Antisite titanium on the lithium sublattice (Ti_Li) in Cs₃LiTi₇O₁₆ (No. 1) was studied in r2SCAN with HSE06 band edges (remark: further charges may be stable), where its number of unpaired spins in charge state +3 equals 0.00 and its number of unpaired spins in charge state +2 equals 1.
Within r2SCAN+rVV10, Cs2Pt3S4 (Fmmm) is found to have a cesium phonon band centre of 59 cm-1, a platinum phonon band centre of 115 cm-1 and a sulfur phonon band centre of 276 cm-1.
Within r2SCAN, ScRhCuSn (No. 216) is found to have an average net Bader charge per Sc atom of 1.55 e, an average net Bader charge per Rh atom of -1.27 e, an average net Bader charge per Cu atom of -0.32 e and an average net Bader charge per Sn atom of 0.04 e.
CuAu5Zn4 (P4/mmm) was studied in r2SCAN, where its density of states at the Fermi level with spin-orbit coupling equals 0.25 per eV per atom.
Bi2MgPtO6 (P21/c) was studied in HSE06, where its calculated band gap Eg equals 2.8 eV.
Within r2SCAN with HSE06 band edges, a native tin interstitial (Snᵢ) in Sn(SO₃)₂ (No. 14) (remark: further charges may be stable) is found to have an E(+4/+3) - E_VBM of 0.21 eV, an E_CBM - E(+4/+3) of 4.17 eV, an E(+3/+2) - E_VBM of 0.36 eV, an E_CBM - E(+3/+2) of 4.01 eV, an E(+2/0) - E_VBM of 2.12 eV and an E_CBM - E(+2/0) of 2.26 eV.
Within r2SCAN+rVV10, Ba₂Pd₃AgSb₄ (No. 115) is found to have an interband part of Im ε(ω) at a photon energy of 3 eV of 9.5 and an interband part of Im ε(ω) at a photon energy of 5 eV of 7.3.
Fd-3m YNi2(100) on F-43m GaP(100) was studied in r2SCAN+rVV10 with HSE06 band edges (remark: this method failed a lab check: a barrier's change between two metals on one substrate), where its Schottky barrier to the conduction band equals 1.23 eV and its Schottky barrier to the valence band equals 0.98 eV.
Within r2SCAN, ScZr3F15 (R-3c) (at 300 K) is found to have a cubic force at classical thermal amplitudes (% of harmonic) of 16, a four-phonon scattering as a percentage of all scattering of heat-carrying phonons of 15 and a percentage contribution of tunneling to thermal conductivity of 29.
Ca2Fe5B4 (Fmmm) was studied in r2SCAN, where its magnetic moment equals 0.4 μB/atom.
CuNiCr4Se8 (F-43m) was studied in r2SCAN, where its number of electrons in occupied 3d states per Cu atom equals 9.7, its occupied Cu 3d band center relative to the Fermi level equals -2.18 eV, its number of electrons in occupied 3d states per Ni atom equals 8.6, its occupied Ni 3d band center relative to the Fermi level equals -2.34 eV, its number of electrons in occupied 3d states per Cr atom equals 4.8 and its occupied Cr 3d band center relative to the Fermi level equals -2.20 eV.
When NiB (Cmcm) is measured, the formation enthalpy is -46 kJ/mol (quoted from thermochemical reference data). Within r2SCAN, NiB (I41/amd) is found to have a ΔEf of -0.2 eV/atom.
Within r2SCAN, RbKPb₂F₆ (No. 38) is found to have a ΔEf of -2.7 eV/atom.
Y₁₁Ni₄Al₉ (No. 65) was studied in r2SCAN, where its resistivity ρ at 300 K equals 56 micro-ohm cm.
Rb₂UPu₂Se₆ (No. 12) was studied in r2SCAN+rVV10, where its density of states effective mass for electrons equals 9.9 m_e, its effective density of states at the conduction band edge at 300 K equals 7.8e+20 cm^-3, its ΔE to next CB (same spin) equals 0.00 eV, its opposite-spin CB edge relative to the overall CB minimum equals 0.94 eV, its hole effective mass equals 2.0 m_e and its hole DOS effective mass equals 3.4 m_e.
Within PBEsol, Al₅N₂As₃ (No. 160) is found to have a lowest zone-center optical phonon frequency (negative if imaginary) of 49.10 cm-1.
SrPbSn₂O₆ (No. 146) (+1.6% [0001] uniaxial strain) was studied in PBEsol, where its lowest zone-center optical phonon frequency (negative if imaginary) equals 87.90 cm-1, its ε∞ (isotropic average) equals 4.732, its isotropically averaged refractive index n(λ → ∞) equals 2.175 and its birefringence (ne − no) equals -0.016.
shandite-type Ni₃In₂Se₂ was studied in r2SCAN (remark: without LO-TO splitting), where its highest optical phonon frequency at Γ equals 335 cm-1.
Within r2SCAN+U, Ag₂CuFeO₄ (No. 10) (temperature: 600 K) is found to have a cubic force at classical thermal amplitudes (% of harmonic) of 26, a four-phonon scattering as a percentage of all scattering of heat-carrying phonons of 22 and a percentage contribution of tunneling to thermal conductivity of 4.
Mg2AgIn2 (Amm2) was studied in r2SCAN, where its first-neighbor distance r(Ag–In) equals 2.77 angstrom, its first-neighbor distance r(Mg–Ag) equals 3.05 angstrom and its first-neighbor distance r(Mg–In) equals 3.10 angstrom.
Within r2SCAN, Mn₄GaAl (No. 2) is found to have a C24 of 0.5 GPa, a C25 of 25.1 GPa, a C26 of -9.0 GPa, a C34 of -8.8 GPa, a C35 of 7.5 GPa and a C36 of 2.5 GPa.
Cmcm NaAlF4(010) on Imma Zn2SnO4(100) [spinel (110)] was studied in r2SCAN+rVV10 with HSE06 band edges, where its Ev(NaAlF₄) - Ev(Zn₂SnO₄) equals -2.74 eV and its Ec(NaAlF₄) - Ec(Zn₂SnO₄) equals 3.74 eV.
TiTc (Pm-3m) was studied in r2SCAN, where its phonon energy at which the cumulative resistivity at 77 K reaches 50% of its total equals 21 meV.
Within LDA, BiSb3O8 (C2) is found to have a calculated band gap Eg of 2.3 eV.